According to r²SCAN, RbYCdSe3 (Cmcm) has a computed Kane energy at the minimum direct band gap of 1.61 eV.
According to RPBE, the GeSiO$_4$ (1 0 0) surface (Cmmm) (slab thickness = 15.3 Å) (remark: doubtful: it includes the strain energy of another functional's geometry) has a surface energy σ of 0.79 J/m^2.
According to r2SCAN+U, Ti$_2$RuO$_6$ (P4$_2$/mnm) has a density ρ of 5.12 g cm⁻³ and an E$_{compound}$ − E$_{competing}$ phases of 54 meV per atom.
According to PET-OMAD, anharmonic (SCPH) (on a structure that the potential relaxed and DFT didn't), Ta3N4 (Pm-3m) (temperature: 300) has a minimum static SCPH frequency in the supercell at room temperature with a machine-learning interatomic potential of 69 cm⁻¹, a static ω of the softest cell-doubling phonon (T = 300 K, SCPH, ML potential) of 69 cm⁻¹, a SCPH anharmonicity score at room temperature computed with a machine-learned interatomic potential of 0.20, a F$_{vib}$(300 K, SCPH, MLIP) of 38.8 meV per atom and a lowest temperature of dynamical stability from SCPH with an MLIP of 0.0 K.
As measured, unstrained NaMgAs (P4/nmm) has a volume of 23.18 Å³/atom (diffraction). According to DFT-LDA, NaMgAs (P4/nmm) (biaxially strained by -1% in the (001) plane) has a volume of 21.5 Å³ per atom.
According to GGA-PBEsol, TaWMoAs$_3$ (P3m1) has a C33 of 397.8 GPa, a C44 of 177.2 GPa, a polarization-averaged intraband plasma energy of 4.279 eV, a bare in-plane plasma frequency ω$_p$,ab of 3.940 eV, an ω$_p$ ∥ c of 4.888 eV and a directionally averaged resistivity–mean free path product of 13.15 10⁻¹⁶ Ω m².
At the HSE level, RbAl(CN2)2 (I4/mcm) shows a computed direct gap E$_g$^dir of 4.91 eV.
At the GGA-PBE level, Li3AuN4 (P-3m1, no. 164) shows a computed VBM–CBM gap of 0.00 eV.
At the r²SCAN level, fluorite-type AuIn$_2$ (2 GPa) shows a density of states within about 0.2 eV of the Fermi energy of 0.319 states/eV per atom, a Fermi-surface average of v$_F$ of 12.24 10⁵ m/s, a polarization-averaged intraband plasma energy of 7.700 eV and a directionally averaged resistivity–mean free path product of 10.90 10⁻¹⁶ Ω m².
At the GGA-PBE level, Mg2TeSe (I-42d) shows a computed direct gap E$_g$^dir of 2.25 eV.
In the lab, FeF3 (R-3c) shows a formation enthalpy of -1041.8 kJ/mol (powder, 298.15 K, gas equilibrium measurements). At the GGA-PBE level, rhombohedral FeF3 (R-3c) shows an E$_{form}$ of -2.19 eV/atom.
According to GGA-PBE, ErCo2B2 (I4/mmm, no. 139) has a bulk modulus B$_0$ of 146 GPa.
According to r²SCAN, rhombohedral lead(II) zirconate (R3m) has an E$_{form}$ of -2.71 eV/atom.
At the GGA-PBEsol level, CuAu-I ordered GaInAs$_2$ (biaxially strained by +0.5% in the (001) plane) (remark: without LO-TO splitting) shows a highest phonon wavenumber at q = 0 (without LO–TO splitting) of 234 cm⁻¹.
In the lab, unstrained BP (F-43m) shows a volume of 11.68 Å³/atom (diffraction). According to r²SCAN, zinc-blende BP (F-43m) (-0.75% uniaxial strain along [111]) has a volume of 11.6 Å³ per atom.
At the GGA-PBE level, WIr$_2$Ti (P4/mmm) shows a density of states within about 0.2 eV of the Fermi energy of 0.846 states/eV per atom and a Fermi-surface average of v$_F$ of 4.096 10⁵ m/s.